First-principles data

When BaCdGeS4 (space group Ama2) (ion: Mn2+) is calculated with a hybrid's calculation of manganese's light (HSE06 ΔSCF on r2SCAN+U's structure, scaled to measurement), the energy of Mn²⁺'s emission is 1.83 eV.